Computed values

Compound & Space group & Case & Method & Result & observed \\
\hline
rhombohedral BN & - & uniaxial strain ∥ [11-20]: -3% & r2SCAN+rVV10 & a-axis lattice constant 2.496 Å; c lattice constant 9.669 Å; crystal density 2.415 g/cm³; mean nearest-neighbour distance 1.421 Å; distance from boron to the closest atom in its first coordination shell 1.421 Å; largest B–ligand distance in the first coordination shell 1.443 Å & unstrained BN (r-BN, R3m): a = 2.504, c = 10.01 Å, density 2.29 g/cm³ \\
γ-Ti$_{3}$O$_{5}$ & - & substitutional Si impurity at the Ti site (SiTi) (site 1 of 2), 1 of 12 replaced & r²SCAN & a-axis lattice constant 10.07 Å; unit-cell edge length b 4.968 Å; c lattice constant 7.145 Å; ⟨d⟩ from the doped site to its 6 NNs 1.810 Å; relative change in volume per atom -2.361 % & - \\
Ga$_{2}$TeS & P6$_{3}$mc & (0001) in-plane biaxial strain of +0.8% & HSE06+D3 & a-axis lattice constant 3.876 Å; c lattice constant 16.67 Å; crystal density 4.582 g/cm³; mean nearest-neighbour distance 2.478 Å; distance from tellurium to the closest atom in its first coordination shell 2.608 Å; largest Te–ligand distance in the first coordination shell 2.608 Å & - \\
cubic TiEuO$_{3}$ & - & - & GGA-PBEsol & a-axis lattice constant 3.877 Å & a = 3.89 Å (cubic perovskite) \\
Nb$_{4}$Hf & Fmmm & - & r²SCAN & a-axis lattice constant 3.343 Å; unit-cell edge length b 4.876 Å; c lattice constant 23.07 Å; crystal density 9.719 g/cm³; mean nearest-neighbour distance 2.784 Å; avg. distance from Hf to its 8 NNs 2.964 Å & - \\
Ta$_{2}$Zr$_{2}$C$_{3}$ & C2/m & - & r²SCAN & a-axis lattice constant 10.98 Å; unit-cell edge length b 3.259 Å; c lattice constant 5.527 Å; crystal density 10.07 g/cm³; mean nearest-neighbour distance 2.202 Å; conventional unit-cell parameter β 104.6 deg & - \\
FeSc$_{2}$Mg & P4/mmm & - & r²SCAN & a-axis lattice constant 3.152 Å; c lattice constant 7.759 Å; crystal density 3.662 g/cm³; mean nearest-neighbour distance 2.795 Å; distance from scandium to the closest atom in its first coordination shell 2.675 Å; largest Sc–ligand distance in the first coordination shell 3.276 Å & - \\
SnZnCu$_{2}$Se$_{4}$ & I-42m & - & GGA-PBEsol & a-axis lattice constant 5.671 Å; c lattice constant 11.30 Å & a = 5.696, c = 11.385 Å \\